Computed values

Mn3FeAl4 (No. 123), (110) plane strained biaxially by -1.5% / r²SCAN (remark: doubtful: it relaxed to a cell whose proportions differ from the given one's by over 8%) / cell volume per atom 12.6 Å3/atom
YWN3 (No. 161), -2% axial strain in the [11-20] direction / PET-OMat-S+D3(BJ) (machine-learned potential) / cell volume per atom 12.1 Å3/atom
Ba4MgZnTe2O12 (No. 166) / r2SCAN+rVV10 / cell volume per atom 13.3 Å3/atom
CoRh3 (No. 187) / r²SCAN / cell volume per atom 13.2 Å3/atom
LuTl2InCl6 (No. 146) / AM05 / cell volume per atom 33.4 Å3/atom
Pu4AsBr5 (No. 12) / r2SCAN+rVV10 / cell volume per atom 30.3 Å3/atom
YNiRhGe2 (No. 129) / r²SCAN / cell volume per atom 16.4 Å3/atom
Ga2GeTe (No. 31) / GGA-PBEsol / cell volume per atom 26.6 Å3/atom
MgCo2 (No. 227) / r²SCAN / cell volume per atom 13.2 Å3/atom
Ba2YO4 (No. 139) / SevenNet-0 (machine-learned potential) / cell volume per atom 19.0 Å3/atom
Ge11O16 (P1) / r²SCAN / cell volume per atom 11.8 Å3/atom
Sr2VWO6 (C2/m) / r2SCAN+U / cell volume per atom 12.3 Å3/atom
K3MnIn3Br8 (No. 166) / r2SCAN+U+rVV10 / cell volume per atom 36.4 Å3/atom
MnNi2Bi (No. 164) / r2SCAN+rVV10 / cell volume per atom 15.6 Å3/atom
Fe3Ni5 (No. 65) / r²SCAN / cell volume per atom 11.0 Å3/atom
ZrFeIrGa (No. 216) / r²SCAN / cell volume per atom 15.4 Å3/atom
FrBiBr6 (No. 148), (11-20) plane strained biaxially by +0.75% / r2SCAN+rVV10 / cell volume per atom 35.4 Å3/atom
ordered TiSe0.5S1.5 (No. 164) / r²SCAN / cell volume per atom 21.0 Å3/atom
Y4AuAl3 (No. 123) / r²SCAN / cell volume per atom 23.4 Å3/atom
GaCl2Br (No. 12), external pressure of 4.5 GPa / PBEsol+D3(BJ) / cell volume per atom 23.1 Å3/atom
Cs2MgZn2S4 (C2/m) / r2SCAN+rVV10 / cell volume per atom 24.6 Å3/atom
Zr2Ni2Au (No. 127) / r²SCAN / cell volume per atom 16.2 Å3/atom
UO (Fm-3m) / r2SCAN+D3 / cell volume per atom 14.3 Å3/atom; vs experiment: volume 14.89 Å³/atom (diffraction)
Hf4Rh2In5 (No. 10) / r²SCAN / cell volume per atom 20.8 Å3/atom
Ba8As5Cl (No. 82) / r2SCAN+rVV10 / cell volume per atom 34.7 Å3/atom
YCo3Ni2 (No. 191) / PET-OMat-S (machine-learned potential) / cell volume per atom 13.6 Å3/atom
hcp Cd, external pressure of 1.5 GPa / PET-OMAD-S (machine-learned potential) / cell volume per atom 20.4 Å3/atom; vs experiment: Cd (P63/mmc) at ambient pressure: volume 21.59 Å³/atom (diffraction)
LaCuO3 (R-3c), -1.5% biaxial strain in the (10-10) plane / LDA / cell volume per atom 11.0 Å3/atom; vs experiment: unstrained LaCuO3 (R-3c): volume 11.54 Å³/atom (diffraction)
Ag4I3Br (I-42m) / SevenNet-0 (machine-learned potential) / cell volume per atom 35.3 Å3/atom
hexagonal ZnS, (11-20) plane strained biaxially by +3% / Stillinger-Weber (force field) / cell volume per atom 20.4 Å3/atom; vs experiment: unstrained ZnS (P63mc): volume 19.81 Å³/atom (diffraction)
LiGaGeO4 (No. 82) / r²SCAN / cell volume per atom 12.4 Å3/atom; vs experiment: LiGaGeO4 (R-3): volume 12.41 Å³/atom (diffraction)
SrNiSnGe2 (No. 107) / r²SCAN / cell volume per atom 20.9 Å3/atom